For Ru, the electron affinity is 1.05 eV. Tables give the electron affinity of Sr as 0.052 eV. Br has an electron affinity of 3.36 eV. The element Dy has an electron affinity of 0.015 eV. The electron affinity of Y is 0.31 eV. The electron affinity of Hg is not positive, as its atom forms no stable anion.